First-principles data

Q: What does r2SCAN+rVV10 give for P42/mnm RuO2(101) on P-3m1 La2O3(0001) (remark: this method failed a lab check: work of separation)?
A: The work of separation W_sep is 1.49 J/m2.

Q: What does r2SCAN meta-GGA give for tetragonal YCrMnSi₂ [I4̄m2]?
A: The lightness (L*) is 75, the redness (a*) is 1, the b* is -1 and the C* (CIELAB color) is 1.

Task: estimate the HSE06 hybrid DFT result for monoclinic In₃Ga₃AsP₅ [Pm] (remark: doubtful).
Answer: conduction-band effective mass 0.12 m0

Q: What does r2SCAN meta-GGA give for trigonal K₃NaHg₂F₉ [P3̄m1]?
A: The Hg 5d contribution to N(E_F) in states per eV per Hg atom is 0.42 and the F 2p contribution to N(E_F) in states per eV per F atom is 0.17.

Task: estimate the r2SCAN meta-GGA result for monoclinic K₂PuCl₆ [C2/m].
Answer: maximum atom-resolved spin moment 4.332 Bohr magnetons

Task: estimate the r2SCAN+rVV10 result for monoclinic Li₃TlTh₂Te₆ [C2/m].
Answer: energy above hull (E_hull) 60 meV per atom, cohesive energy E_c 4.06 eV atom⁻¹, theoretical density 6.43 g/cm³ and energy of formation including the spin-orbit interaction -1.134 eV atom⁻¹

Task: estimate the r2SCAN+rVV10 with HSE06 band edges result for a copper antisite on the potassium site (Cu_K) in orthorhombic KCu₂NbSe₄ [Ama2].
Answer: number of unpaired electrons in the 0 charge state 0.00 and number of unpaired electrons in the -1 charge state 1

Task: estimate the DFT (PBEsol) result for orthorhombic Bi₂Te₃ [Fdd2].
Answer: atomic volume 34.2 Å^3/atom
In experiments on Bi2Te3 (R-3m), the volume is 33.95 Å³/atom (diffraction).

Q: What does r2SCAN meta-GGA give for rhombohedral CuTiNS [R3̄m]?
A: The lattice constant a is 3.500 angstrom, the unit cell dimension c is 28.90 angstrom, the theoretical density is 5.119 g/cm³, the average nearest-neighbor distance is 2.131 angstrom, the minimum distance from Ti to its nearest neighbors is 1.979 angstrom and the longest Ti bond length in the first coordination shell is 2.048 angstrom.

Q: What does SevenNet-0 (machine-learned potential) give for L12 PtCu₃ (remark: without LO-TO splitting)?
A: The maximum zone-center phonon frequency (no LO-TO splitting) is 215 cm⁻¹.

Q: What does vdW-DF2 give for gamma′-Ni₃Al [Pm3̄m]?
A: The electronic density of states near the Fermi level (within about 0.2 eV) is 0.955 states/eV per atom, the average Fermi velocity is 2.311 10⁵ m/s, the spin polarization near the Fermi level is -44.63 % and the maximum atom-resolved spin moment is 0.245 Bohr magnetons.
As measured, it has an ordered moment of 0.075 μB (cubic Cu3Au type (L1_2), for Ni, magnetisation).

Task: estimate the HSE06 hybrid DFT result for the rhombohedral Al₂AsSb (0 1 0) surface [R3̄m] (5.7 Å film) (remark: doubtful: it includes the strain energy of another functional's geometry).
Answer: specific surface energy 0.82 J/m2

Q: What does r2SCAN meta-GGA give for monoclinic RhAu₂Zn₈ [C2/m]?
A: The plasma energy is 6.73 eV, the rms band velocity at the Fermi level is 9.43 ×10⁵ m/s, the ρλ is 10.7 ×10⁻¹⁶ Ω m², the ω_p,min is 5.87 eV, the maximum plasma frequency is 7.41 eV and the resistivity–mean free path product along the best axis is 9.12 ×10⁻¹⁶ Ω m².

Q: What does r2SCAN meta-GGA give for orthorhombic AgF [Pmmn]?
A: The interband threshold energy E_ib is 1.64 eV, the absorptance averaged over the solar spectrum in the opaque limit is 86 %, the light transmittance τ_v of a 10 nm layer is 80 %, the hyperbolic window width is 0.00 eV and the average interband ε₂ between 800 and 2500 nm is 0.13.

Q: What does r2SCAN meta-GGA give for Mo2As3P [Cm]?
A: The principal EFG component V_zz at the P site is -6.69 ×10²¹ V/m² and the P-site field-gradient asymmetry parameter is 0.94.

Task: estimate the SCAN result for monoclinic Li₂In₂GeS₆ [Cc].
Answer: lattice constant a 12.265 angstrom, b lattice parameter 7.140 angstrom, unit cell dimension c 12.217 angstrom and lattice angle β 110.12 °
When it is measured, a = 12.165, b = 7.084, c = 12.131 Å (single crystal, 296 K, single-crystal diffraction, on the paper's own axes).

Task: estimate the r2SCAN meta-GGA result for open-framework Si (Si24) (at 600 K).
Answer: cubic force at classical thermal amplitudes (% of harmonic) 21, percentage contribution of four-phonon processes to the scattering of heat-carrying phonons 13 and tunnelling contribution as a percentage of thermal conductivity 1

Task: estimate the HSE06 hybrid DFT result for a substitutional sulfur impurity at the oxygen site (S_O) in O₀.₆₆₆₇Zr₀.₃₃₃₃ glass (mean over sites) (remark: this method failed its lab check; a learned potential made the glass).
Answer: effective correlation energy U for charge state +1 -1.29 eV and effective correlation energy U for charge state 0 2.67 eV

Q: What does HSE06 hybrid DFT give for Sr2Ge3S8 [C2/m]?
A: The atomic volume is 23.1 Å^3/atom.

Task: estimate the r2SCAN shifted to the HSE06 gap result for wurtzite-derived BeSiN₂.
Answer: E_onset (direct absorption, α = 1/μm) 7.46 eV, theoretical absorption onset relative to the band gap 0.96 eV, E_onset (direct absorption, α = 10/μm) 7.84 eV, α at 589 nm (direct transitions only) 0.00 per μm and limiting efficiency of a 0.5-micrometre-thick solar cell based on the direct absorption spectrum 0.0 %

Q: What does r2SCAN meta-GGA give for monoclinic MgCo₂O₄ [P2/m]?
A: The magnetic moment is 0.00 μB per atom.

Q: What does DFT-LDA give for Heusler TiCo₂Ga (+4.5% biaxial strain in the (001) plane)?
A: The electronic density of states near the Fermi level (within about 0.2 eV) is 0.811 states/eV per atom, the average Fermi velocity is 2.536 10⁵ m/s, the spin polarization near the Fermi level is -3.02 % and the maximum atom-resolved spin moment is 0.112 Bohr magnetons.

Task: estimate the r2SCAN+U result for tetragonal Li₂InCrO₄ [I4̄m2].
Answer: energy above hull (E_hull) 64 meV per atom and theoretical density 5.16 g/cm³

Q: What does DFT (PBEsol) give for BaSrZnMoO6 [F-43m]?
A: The magnetic moment is 0.00 μB per atom.

Task: estimate the r2SCAN meta-GGA result for rhombohedral Sc₃Ni₈Al [R3m].
Answer: interband part of Im ε(ω) at a photon energy of 3 eV 13 and interband part of Im ε(ω) at a photon energy of 5 eV 8.6

Task: estimate the r2SCAN meta-GGA result for cubic ScMgNiIr [F4̄3m].
Answer: magnitude of the Ni spin magnetic moment with spin-orbit coupling 0.37 Bohr magnetons and total spin magnetic moment with spin-orbit coupling 0.16 μB per formula unit

Q: What does r2SCAN+rVV10 give for Si₀.₉₅Ca₀.₀₅O₁.₉₅ glass (remark: a learned potential made the glass)?
A: The isochoric specific heat capacity from harmonic phonons at 500 K is 0.963 J/g·K and the isochoric specific heat capacity from harmonic phonons at 600 K is 1.03 J/g·K.

Q: What does DFT (PBEsol) give for tetragonal RuRh₂Al₃ [P4/mmm] (on the lattice of RuCo2Al3)?
A: The electrical resistivity at 300 K is 4.0 μΩ cm.

Q: What does r2SCAN meta-GGA give for monoclinic Cu₃SnSe₂S₂ [C2]?
A: The C46 is 0.2 GPa.

Task: estimate the r2SCAN+rVV10 result for Rb3KAg2Sb2 [Pm].
Answer: energy above hull (E_hull) 3 meV per atom, cohesive energy E_c 2.39 eV atom⁻¹, theoretical density 4.35 g/cm³ and energy of formation including the spin-orbit interaction -0.467 eV atom⁻¹

Q: What does r2SCAN+rVV10 give for Si₀.₅Ge₀.₂₂Ti₀.₂₂Ba₀.₀₆O₁.₉₄ glass (remark: a learned potential made the glass)?
A: The mass per unit volume is 3.02 g/cm³.

Task: estimate the DFT (PBEsol) result for rhombohedral Y₂GaTe [R3̄m] (on the lattice of La2GaTe).
Answer: electronic density of states near the Fermi level (within about 0.2 eV) 0.496 states/eV per atom, average Fermi velocity 4.519 10⁵ m/s, direction-averaged ω_p 2.969 eV, Drude plasma frequency for light polarized in the basal plane 3.416 eV, c-axis unscreened plasma energy 1.763 eV and direction-averaged ρλ 26.15 10⁻¹⁶ Ω m²